At the r2SCAN+rVV10 level, CeI2F (space group No. 194) shows a Ce-projected spin moment magnitude from a calculation with spin-orbit coupling of 0.95 Bohr magnetons.
At the PBEsol+DMFT level, Y2CoNi3Si4 (space group P-4m2) (+1.5% biaxial strain in the (100) plane, other dimensions held) shows a largest screened d-shell local moment in the paramagnetic phase of 0.360 Bohr magnetons, a max. instantaneous d moment of 1.437 Bohr magnetons and a QP mass enhancement of 1.309.
At the r2SCAN meta-GGA level, beta-Zr (space group Im-3m) shows a density of states at the Fermi energy of 1.69 per eV per atom.
At the r2SCAN meta-GGA level, NaBaScF$_6$ (space group P$\bar{3}$1c, trigonal) shows a formation energy per atom of -3.96 eV/atom.
According to r2SCAN meta-GGA, Mo2Ru3Ni (space group P3m1) (+1.5% shear strain between [11-20] and [1-100]) has a calculated VBM–CBM gap of 0.00 eV.
According to r2SCAN+U, Tl$_2$PbNiO$_6$ (space group C2, monoclinic) has a Tl 6s PDOS at E$_F$ (states/eV/Tl atom) of 0.001, a Tl 6p PDOS at E$_F$ (states/eV/Tl atom) of 0.001, a Pb 6s PDOS at E$_F$ (states/eV/Pb atom) of 0.004, a Pb 6p PDOS at E$_F$ (states/eV/Pb atom) of 0.002, a Ni 3d PDOS at E$_F$ (states/eV/Ni atom) of 0.086 and an O 2p PDOS at E$_F$ (states/eV/O atom) of 0.042.
According to PET-OMAD-S+D3(BJ) (machine-learned potential), HgI (space group I4/mmm, tetragonal) (remark: doubtful: it relaxed to a cell whose proportions differ from the given one's by over 8%) has a volume per atom of 31.3 A^3/atom. Measurements on it find a volume of 35.39 Å³/atom (diffraction).
At the r2SCAN+rVV10 level, ordered Mg$_{0.5}$Zn$_{0.5}$Se (space group P3m1, trigonal) shows a pressure coefficient of the highest-frequency mode of 7.3 cm-1/GPa, a Grüneisen parameter of the highest-frequency mode of 1.41, a minimum mode Grüneisen parameter for frequencies at or above 50 cm-1 of -1.9 and an incompressibility of 58 GPa.
According to r2SCAN+rVV10, Sn(OH)Cl$_3$·3H$_2$O (space group P2$_1$/c, monoclinic) has a 5s-projected electron count per Sn site in the occupied bands of 0.9, an occupied Sn 5s band centre relative to the VBM of -7.41 eV, a 5p-projected electron count per Sn site in the occupied bands of 1.0, an occupied Sn 5p band centre relative to the VBM of -3.47 eV, a 2p-projected electron count per O site in the occupied bands of 5.0 and an occupied O 2p band centre relative to the VBM of -3.74 eV.
According to r2SCAN+rVV10, HgAlSeBr (space group P3m1) has an energy above hull (E$_{hull}$) of 73 meV/atom, a cohesive energy per atom of 2.94 eV/atom, a D$_{calc}$ of 5.53 g/cm³ and a spin-orbit-corrected formation energy per atom of -0.751 eV/atom.
According to r2SCAN meta-GGA, Ba2Pt6GaSi (space group R-3m) has a magnitude of the Ga quadrupole coupling constant of 50.6 MHz, a maximum gallium nuclear quadrupole resonance (NQR) frequency of 25.3 MHz, a principal component of the electric field gradient at the silicon site of 4.32 ×10²¹ V/m² and a quadrupole asymmetry parameter for silicon of 0.00.
At the r2SCAN meta-GGA level, hole self-trapping in hexagonal tungsten bronze-type AlF$_3$ shows a trapping energy E$_{trap}$ of 1.66 eV, an E$_t$ − E$_v$ of 4.27 eV, an energy cost of the lattice distortion of 2.61 eV and a barrier height for site-to-site hopping of 0.72 eV.
At the PBEsol+D3 level, GaAl$_2$P$_2$As (space group I$\bar{4}$m2, tetragonal) (uniaxially strained by +4.5% along [110], zero transverse strain) shows an E(ε) − E(0) of 16.04 meV/atom and an applied uniaxial stress (σ > 0 for tension) of 5.381 GPa.
According to HSE06 hybrid DFT, MgRhCu$_2$ (space group I$\bar{4}$m2, tetragonal) has a calculated VBM–CBM gap of 0.00 eV.
At the r2SCAN meta-GGA level, BaMg$_4$Sn$_2$ (space group P4$_2$/mnm, tetragonal) shows a Ba 5d PDOS at E$_F$ (states/eV/Ba atom) of 0.73, a Sn 5s PDOS at E$_F$ (states/eV/Sn atom) of 0.030 and a Sn 5p PDOS at E$_F$ (states/eV/Sn atom) of 0.34.
At the DSH level, ordered InSbS$_{1.5}$Se$_{1.5}$ (space group R3m, rhombohedral) ((0001) in-plane biaxial strain of -2%) shows a calculated VBM–CBM gap of 1.31 eV.
At the GW (G0W0@HSE06) level, SnWO$_5$ (space group C2, monoclinic) (uniaxially strained by +3% along [010], zero transverse strain) shows a calculated minimum direct band gap of 4.452 eV.
At the r2SCAN meta-GGA level, Ba$_2$SnBi$_2$ (space group P4/mbm, tetragonal) shows a volume per atom of 38.3 A^3/atom.
At the r2SCAN meta-GGA level, YPtCuSi$_2$ (space group I$\bar{4}$m2, tetragonal) shows a D(E$_F$) with spin-orbit interaction of 0.32 per eV per atom and a cohesive energy E$_c$ including the spin-orbit interaction of 5.38 eV/atom.
According to r2SCAN meta-GGA, Ag$_6$SF$_5$ (space group C2/m, monoclinic) has a Re(ε) at 633 nm of 3.8 and an imaginary permittivity ε″ at 633 nm of 2.8.
According to r2SCAN meta-GGA, Li$_2$Sr$_6$Cr$_2$ON$_8$ (space group P$\bar{1}$, triclinic) has a stiffness coefficient c$_{45}$ of -0.7 GPa, a stiffness coefficient c$_{46}$ of -0.8 GPa and a stiffness coefficient c$_{56}$ of 1.8 GPa.
According to r2SCAN meta-GGA, CdAs (space group Pbca, orthorhombic) has an electron mass parallel to the a-axis of 0.20 m_0, an effective electron mass in the b direction of 0.23 m_0 and an effective mass of electrons along the crystallographic c axis of 0.31 m_0.
At the r2SCAN+U+rVV10 shifted to the HSE06 gap level, Al$_2$TiBr$_8$ (space group Pnnm, orthorhombic) shows a static refractive index n(0) of 1.83, a high-frequency dielectric constant ε$_∞$ of 3.33, a RI at 589 nm of 1.86, a long-wavelength birefringence of 0.058, an optical birefringence at 589 nm of 0.067 and a constringence of 32.
According to r2SCAN+rVV10, TaN (11$\bar{2}$0) [P$\bar{6}$2m] on top of bcc Na (100) has a shortest interfacial contact distance of 2.37 Å.